{"compound": "monoclinic Co4AsP3", "space_group": "Pm", "method": "r2SCAN + spin-orbit coupling", "spin magnetization [T]": 0.15}
{"compound": "hexagonal YCu3Zn2", "space_group": "P6/mmm", "method": "DFT-r2SCAN", "zz component of the Zn electric-field-gradient tensor in its principal axis system [×10²¹ V/m²]": -4.65, "Zn-site field-gradient asymmetry parameter": 0.00, "abs(C_Q) for Zn [MHz]": 13.7, "highest NQR transition frequency for Zn [MHz]": 4.12}
{"compound": "orthorhombic BaFe2Se3", "space_group": "Pnma", "method": "PBE0", "calculated bandgap [eV]": 2.7, "measured": "band gap 0.25 eV (single crystal, 300 K, optical conductivity onset from reflectivity)"}
{"compound": "orthorhombic Ba4SeS3", "space_group": "Cmmm", "system": "p-type carriers", "method": "r2SCAN + spin-orbit coupling", "maximum PF/τ at room temperature with a Seebeck coefficient of at least 100 μV/K in magnitude [×10¹⁰ W/(m K² s)]": 23}
{"compound": "tetragonal Lu2CuO4", "space_group": "I4/mmm", "method": "r2SCAN+U", "bulk elastic modulus [GPa]": 171}
{"compound": "trigonal KAsTeO6", "space_group": "P312", "method": "DFT-HSE06", "calculated bandgap [eV]": 5.0}
{"compound": "Fe2O2(TeO3)", "space_group": "P21/c", "system": "at 300 K", "method": "r2SCAN+U", "cubic-to-harmonic force ratio in percent at classical thermal displacements": 16, "% of heat-carrying phonon scattering from 4ph processes": 4, "tunnelling contribution as a percentage of thermal conductivity": 12}
{"compound": "LaIr2Ga2", "space_group": "P4/nmm", "method": "DFT-r2SCAN", "La-site field-gradient asymmetry parameter": 0.00}
{"compound": "orthorhombic TbNiGa (001)", "space_group": "Pnma", "system": "Tb termination above Ni", "method": "DFT-r2SCAN", "scalar surface stress ½ Tr f (positive if tensile) [N/m]": 2.0}
{"compound": "monoclinic RbTiVS4", "space_group": "Cm", "method": "DFT-r2SCAN", "conduction-band effective mass [m_e]": 1.00}
{"compound": "hexagonal SnTa3S6", "space_group": "P63/mcm", "system": "p-type carriers", "method": "r2SCAN + spin-orbit coupling", "remark": "The undoped crystal's own electrons and holes change the coefficient by 10 μV/K or more up to 10²¹ per cm³ at 300 K, up to 10²¹ at 600 K and up to 10²¹ at 900 K, and the second set's often at heavier doping and lower temperature too. Those values hang on the overlap, and on giving electrons and holes the same relaxation time. r2SCAN can close a real gap. HSE06 gives these bands no gap", "Seebeck coefficient (1e+18 cm⁻³ doping, 600 K) [μV/K]": 22, "Seebeck coefficient (1e+19 cm⁻³ doping, 600 K) [μV/K]": 22, "Seebeck coefficient (1e+20 cm⁻³ doping, 600 K) [μV/K]": 22, "Seebeck coefficient (1e+21 cm⁻³ doping, 600 K) [μV/K]": 17}
{"compound": "orthorhombic ScNiRuIn", "space_group": "Pmmm", "method": "DFT-r2SCAN", "3d-projected local density of states at the Fermi level per eV per scandium atom": 0.16, "3d-projected local density of states at the Fermi level per eV per nickel atom": 0.14, "4d-projected local density of states at the Fermi level per eV per ruthenium atom": 0.18, "5s-projected local density of states at the Fermi level per eV per indium atom": 0.010, "5p-projected local density of states at the Fermi level per eV per indium atom": 0.12}
{"compound": "tetragonal Sr10MgRu4O20", "space_group": "I4/m", "method": "DFT-r2SCAN", "bulk elastic modulus [GPa]": 134}
{"compound": "iron(110) coating on BaO-terminated barium titanate (001)", "method": "r2SCAN+rVV10", "interface spacing [Å]": 2.41}
{"compound": "tetragonal Cu3SbSe4 (102)", "space_group": "I-42m", "system": "Se termination above Cu3SbSe2", "method": "DFT-r2SCAN", "outward relaxation of surface Se atoms relative to the slab center [Å]": -0.14}
{"compound": "orthorhombic Tl2CrSnF6", "space_group": "Pmmn", "method": "r2SCAN+U", "net magnetic moment μ [μB per atom]": 0.0}
{"compound": "rhombohedral BaRh6Ga12", "space_group": "R-3m", "method": "DFT-r2SCAN", "calculated bandgap [eV]": 0.0}
{"compound": "BeHgZn2Te4", "space_group": "R3m", "method": "DFT-HSE06", "remark": "doubtful: it includes the strain energy of another functional's geometry", "enthalpy of formation [eV per atom]": -0.4}
{"compound": "cubic Laves phase TaCr2", "method": "GAM", "lowest Γ-point phonon frequency excluding acoustic modes (imaginary reported as negative) [cm^-1]": 161.5}
{"compound": "cubic InAl3Sb4", "space_group": "P-43m", "system": "In-site Ti", "method": "r2SCAN+rVV10, against HSE06's band edges", "E_C − E_D [eV]": 1.14, "acceptor ionization energy ΔE_A from the valence band edge [eV]": 0.95, "depth ΔE of the deepest defect level from the closer of E_c and E_v [eV]": 0.56}
{"compound": "orthorhombic CsTlTiO3", "space_group": "Cmcm", "method": "DFT-r2SCAN", "calculated E_g^dir (with SOC) [eV]": 3.59}
{"compound": "D019 LaAl3 (10-10)", "system": "La termination above Al", "method": "DFT-r2SCAN", "outward relaxation of surface La atoms relative to the slab center [Å]": -0.18}
{"compound": "Hf5TiS6", "space_group": "P-62m", "system": "+2% biaxial strain in the (0001) plane", "method": "DFT-HSE06", "lowest Γ-point phonon frequency excluding acoustic modes (imaginary reported as negative) [cm^-1]": 123.8}
{"compound": "Cu2MnGeS2Te2", "space_group": "Fmm2", "method": "DFT-HSE06", "average volume per atom [Å3/atom]": 23}
{"compound": "KCo2Se3", "space_group": "P21/m", "method": "r2SCANh", "calculated bandgap [eV]": 1.3}
{"compound": "tetragonal Sr4AuN", "space_group": "I41/a", "method": "DFT-r2SCAN", "mean interband ε″ (800–2500 nm)": 19}
{"compound": "TiNb2Ge", "space_group": "Cmcm", "method": "DFT-r2SCAN", "electronic DOS in a window of about ±0.4 eV centered on the Fermi energy [states/eV per atom]": 0.755, "energy of mixing ΔE_mix (reference states: Ti3Ge and Nb3Ge, both in space group Cmcm) [meV per atom]": 57.45}
{"compound": "orthorhombic Ba2BiInSe5", "space_group": "Cmc21", "system": "Bi on the Ba site, 4a site at (0, 0.11, 0)", "method": "DFT-HSE06", "remark": "further charges may be stable", "transition level ε(+/0) measured from the VBM [eV]": 1.78, "transition level ε(+/0) measured down from the CBM [eV]": 0.00}
{"compound": "orthorhombic VW3", "space_group": "Immm", "method": "HSEsol+SOC", "remark": "doubtful: it includes the strain energy of another functional's geometry", "energy relative to the Fm-3m phase [meV per atom]": 9.07}
{"compound": "GdZnPO", "space_group": "R-3m", "method": "DFT-r2SCAN", "net magnetic moment μ [μB per atom]": 0.0}
{"compound": "monoclinic Cu2MnSnO4", "space_group": "C2/m", "system": "start: HSE06", "method": "spin-polarised G0W0 from HSE06", "E(lowest unoccupied d) − E_CBM (G₀W₀/HSE06) [eV]": 2.68}
{"compound": "monoclinic LaY3Si4", "space_group": "Pm", "system": "39% unlike-species pairs, Amm2 ordering", "method": "PET-OMAD-S (machine-learned potential)", "average volume per atom [Å3/atom]": 22}